{"formula": "orthorhombic CsKCuSb", "sg": "Cmcm", "case": "121Sb Mössbauer effect", "xc": "r2SCAN+rVV10", "isomer shift at Sb nuclei (InSb standard) [mm/s]": 1.43, "Mössbauer quadrupole coupling of antimony [mm/s]": -0.52, "EFG Vzz (Sb) [×10²¹ V/m²]": 1.20, "EFG asymmetry parameter η at the Sb site": 0.38}
{"formula": "orthorhombic TaNiRuPt", "sg": "Pmmm", "xc": "r2SCAN", "mean interband ε″ (800–2500 nm)": 31}
{"formula": "La2YSc", "sg": "Cm", "case": "neutral Sc vacancy, 36-atom cell", "xc": "LDA", "average DOS within approximately ±0.4 eV of the Fermi level [states/eV per atom]": 1.420}
{"formula": "rhombohedral Ag3IrBr8", "sg": "R-3m", "xc": "r2SCAN+rVV10", "EFG Vzz (Ag) [×10²¹ V/m²]": -2.20, "EFG asymmetry parameter η at the Ag site": 0.83}
{"formula": "monoclinic CdSnBr4", "sg": "C2/m", "xc": "r2SCAN+rVV10", "density [g/cm3]": 4.86, "decomposition energy (negative if stable) [meV per atom]": 39, "cohesion energy [eV/atom]": 2.69}
{"formula": "orthorhombic CuInP4", "sg": "F222", "xc": "HSE06", "theoretical bandgap [eV]": 1.03}
{"formula": "monoclinic NbIr2Te6", "sg": "C2/m", "xc": "r2SCAN+rVV10", "real part of the relative permittivity at 633 nm": 6.2, "ε2 at 633 nm": 15}
{"formula": "Ba3Sr3As4P2", "sg": "P-62m", "case": "at 600 K", "xc": "r2SCAN+rVV10", "κL along a in a single 100 nm grain [W/mK]": 1.1, "b-axis lattice thermal conductivity of a single 100 nm grain [W/mK]": 1.1, "c-axis κph within one 100 nm crystallite [W/mK]": 1.2}
{"formula": "cubic ScPdAgIn", "sg": "F-43m", "xc": "r2SCAN", "theoretical bandgap [eV]": 0.00}
{"formula": "tetragonal Hf2Pd9Te", "sg": "P4/mmm", "xc": "r2SCAN", "resistivity–mean free path product along the worst axis [×10⁻¹⁶ Ω m²]": 50.6}
{"formula": "tetragonal Mg3PdAg2", "sg": "P4/mmm", "xc": "r2SCAN", "formation energy from the elements [eV/atom]": -0.38}
{"formula": "(NH4)2CrF5·6H2O", "sg": "P-3c1", "xc": "r2SCAN+U+rVV10", "on-site magnetic moment m_Cr [μB]": 2.47}
{"formula": "L10 TiRh", "xc": "r2SCAN", "EFG Vzz (Ti) [×10²¹ V/m²]": -0.34, "EFG asymmetry parameter η at the Ti site": 0.00, "Ti quadrupolar coupling constant CQ (absolute value) [MHz]": 2.06, "frequency of the uppermost Ti NQR line [MHz]": 0.441, "EFG Vzz (Rh) [×10²¹ V/m²]": 3.63, "EFG asymmetry parameter η at the Rh site": 0.00}
{"formula": "junction between AlAsSb (Sb content 50%) and InAlAs (In content 62.5%) on InP(110)", "xc": "HSE06 + SOC", "Ec(In0.625Al0.375As) - Ec(AlAs0.5Sb0.5) [eV]": -0.506, "Ev(AlAs0.5Sb0.5) - Ev(In0.625Al0.375As) [eV]": 0.147, "theoretical Eg(AlAs0.5Sb0.5) [eV]": 1.52, "theoretical Eg(In0.625Al0.375As) [eV]": 1.16}
{"formula": "SrP3", "sg": "C2/m", "case": "holes", "xc": "r2SCAN + SOC", "remark": "The undoped crystal's own electrons and holes change the coefficient by 10 μV/K or more up to 10¹⁹ per cm³ at 300 K, up to 10²⁰ at 600 K and up to 10²⁰ at 900 K, and the second set's often at heavier doping and lower temperature too. Those values hang on the gap, and on giving electrons and holes the same relaxation time. r2SCAN can close a real gap. HSE06 gives these bands a gap of 0.31 eV", "thermoelectric power at 900 K and a carrier density of 1e+18 cm⁻³ [μV/K]": 9, "thermoelectric power at 900 K and a carrier density of 1e+19 cm⁻³ [μV/K]": 39, "thermoelectric power at 900 K and a carrier density of 1e+20 cm⁻³ [μV/K]": 150, "thermoelectric power at 900 K and a carrier density of 1e+21 cm⁻³ [μV/K]": 48}
{"formula": "orthorhombic Cs2H2FCl3", "sg": "Fmm2", "xc": "HSE06", "formation energy from the elements [eV/atom]": -1.62}
{"formula": "trigonal PtAu2", "sg": "P-3m1", "xc": "r2SCAN", "dNN(Au–Au) [angstrom]": 2.85, "dNN(Pt–Pt) [angstrom]": 2.85}
{"formula": "TaC/Si(110)", "xc": "r2SCAN", "interfacial energy [J/m^2]": 1.03}
{"formula": "trigonal LaScRh2Ga2", "sg": "P-3m1", "xc": "r2SCAN", "bulk elastic modulus [GPa]": 100}
{"formula": "Pt4Cu7", "sg": "P1", "xc": "r2SCAN", "DOS at EF [per eV per atom]": 0.41}
{"formula": "monoclinic LiTlNd2Mo4O16", "sg": "C2/c", "case": "Pb at the Tl position", "xc": "DD-RSH-CAM", "remark": "further charges may be stable; 4f levels left out", "(+/0) CTL above the VBM [eV]": 3.31, "(+/0) CTL below the CBM [eV]": 1.44}
{"formula": "1L InSe on a Ru(0001) electrode", "xc": "r2SCAN+rVV10", "Wad (unrelaxed) [J/m^2]": 1.207, "equilibrium interlayer distance deq [angstrom]": 2.331, "work function Φ of the contact [eV]": 5.209}
{"formula": "rhombohedral GaS", "sg": "R-3m", "xc": "HSE06+D3", "theoretical minimum direct band gap [eV]": 2.58, "theoretical E_gap with SO coupling [eV]": 2.24, "density [g/cm3]": 4.04, "decomposition energy (negative if stable) [meV per atom]": 6, "expt.": "GaS (3-layer polytype, R-3m): band gap 2.55 eV (film, room-temperature photoluminescence); GaS (hexagonal (lamellar), P63/mmc): density 3.86 g/cm³"}
{"formula": "C8H24FeN2Se10Sn4", "sg": "I-4", "case": "119Sn Mössbauer spectrum", "xc": "r2SCAN+rVV10", "tin isomer shift referenced to SnO2 or CaSnO3 [mm/s]": 1.62, "quadrupolar splitting for Sn [mm/s]": 0.58, "EFG Vzz (Sn) [×10²¹ V/m²]": -6.96, "EFG asymmetry parameter η at the Sn site": 0.29}
{"formula": "Ti2Ge", "sg": "I4/mcm", "xc": "rev-vdW-DF2", "theoretical bandgap [eV]": 0.00}
{"formula": "VW3", "sg": "Fm-3m", "xc": "r2SCAN+DMFT at 600 K with a fixed double counting, paramagnetic", "paramagnetic DMFT band gap [eV]": 0.0, "m*/m_band (DMFT)": 1.06, "DMFT instantaneous local magnetic moment [μB]": 1.754, "long-lived local magnetic moment (DMFT) [μB]": 0.09}
{"formula": "τ-Ti2Co21B6", "xc": "r2SCAN", "on-site magnetic moment m_Ti [μB]": -0.41, "on-site magnetic moment m_B [μB]": -0.09}
{"formula": "orthorhombic Mn(BF4)2", "sg": "Pnma", "xc": "HSE06", "theoretical bandgap [eV]": 7.84}
{"formula": "cubic Gd3Ga5O12", "sg": "Ia-3d", "xc": "AM05", "bulk elastic modulus [GPa]": 162, "expt.": "bulk modulus 171.9 GPa (garnet, single crystal, 298 K, Hill average of single-crystal constants, adiabatic, ultrasonic pulse)"}
{"formula": "MoSe2(0001) with a MgCl2(0001) overlayer", "xc": "r2SCAN+rVV10 with HSE06 band edges", "Ev(MgCl2) - Ev(MoSe2) [eV]": -3.63, "Ec(MgCl2) - Ec(MoSe2) [eV]": 1.98}
{"formula": "Pb2CoWO6", "sg": "C2/m", "xc": "r2SCAN+U", "effective hole mass parallel to b [mₑ]": 2.1, "valence-band hole effective mass at an angle of 11° to c [mₑ]": 2.5, "hole mass 11° off the bc-plane normal [mₑ]": 4.2}
{"formula": "La4CrTiRu2O12", "sg": "P21/c", "xc": "r2SCAN", "volume per atom [Å³ per atom]": 12.3}